First-principles data

compound, space group, experimental value, theory, mean atomic volume [Å^3/atom]
AlLaGe, P4/nmm, AlLaGe (I41md): volume 23.23 Å³/atom (diffraction), r2SCAN meta-GGA, 23.0